GGA-PBEsol predicts that CsCl-type ScCu has an α_V/3 (300 K) of 13.17 ×10⁻⁶ K⁻¹, a heat-capacity-weighted average of the mode Grüneisen parameters at 300 K of 1.577, a constant-pressure heat capacity (Cp) at 300 K of 49.56 J/(mol K) and an entropy S at T = 298.15 K of 74.98 J/(mol K). PET-OMAD-S (machine-learned potential) gives ordered Zn0.5Hg0.5S (P-4m2) an α_V/3 (300 K) of 5.774 ×10⁻⁶ K⁻¹, a heat-capacity-weighted average of the mode Grüneisen parameters at 300 K of 0.672, a constant-pressure heat capacity (Cp) at 300 K of 46.24 J/(mol K) and an entropy S at T = 298.15 K of 72.56 J/(mol K). GGA-PBEsol gives Nb6SnPb (Pm-3) an α_V/3 (300 K) of 7.914 ×10⁻⁶ K⁻¹, a heat-capacity-weighted average of the mode Grüneisen parameters at 300 K of 1.854, a constant-pressure heat capacity (Cp) at 300 K of 199.76 J/(mol K) and an entropy S at T = 298.15 K of 287.44 J/(mol K). GGA-PBEsol gives B2 RhAl (Pm-3m) an α_V/3 (300 K) of 8.582 ×10⁻⁶ K⁻¹, a heat-capacity-weighted average of the mode Grüneisen parameters at 300 K of 1.942, a constant-pressure heat capacity (Cp) at 300 K of 45.40 J/(mol K) and an entropy S at T = 298.15 K of 50.10 J/(mol K). PET-OMAD-S (machine-learned potential) predicts that C (Fd-3m) has an α_V/3 (300 K) of 1.263 ×10⁻⁶ K⁻¹, a heat-capacity-weighted average of the mode Grüneisen parameters at 300 K of 0.834, a constant-pressure heat capacity (Cp) at 300 K of 6.519 J/(mol K) and an entropy S at T = 298.15 K of 2.455 J/(mol K). When C (Fd-3m) is measured, the linear thermal expansion coefficient is 1 10⁻⁶/K (diamond, below 500 C), the Grüneisen parameter is 1.1 (diamond, 298 K, from expansion), the heat capacity is 6.1 J/(mol K) (298.15 K, evaluated table of thermochemical data) and the standard entropy is 2.377 J/(mol K) (diamond, 298 K). LDA predicts that B2 CoAl has an α_V/3 (300 K) of 8.700 ×10⁻⁶ K⁻¹, a heat-capacity-weighted average of the mode Grüneisen parameters at 300 K of 1.674, a constant-pressure heat capacity (Cp) at 300 K of 43.52 J/(mol K) and an entropy S at T = 298.15 K of 41.10 J/(mol K). In experiments on CoAl (Pm-3m), the standard entropy is 54.4 J/(mol K) (cubic, 298 K). PET-OMAD-S (machine-learned potential) predicts that B2 ZrRu has an α_V/3 (300 K) of 6.855 ×10⁻⁶ K⁻¹, a heat-capacity-weighted average of the mode Grüneisen parameters at 300 K of 1.631, a constant-pressure heat capacity (Cp) at 300 K of 47.48 J/(mol K) and an entropy S at T = 298.15 K of 63.00 J/(mol K). PET-OMAD-S (machine-learned potential) gives In2AsN (P-4m2) an α_V/3 (300 K) of 3.638 ×10⁻⁶ K⁻¹, a heat-capacity-weighted average of the mode Grüneisen parameters at 300 K of 0.514, a constant-pressure heat capacity (Cp) at 300 K of 89.00 J/(mol K) and an entropy S at T = 298.15 K of 124.24 J/(mol K).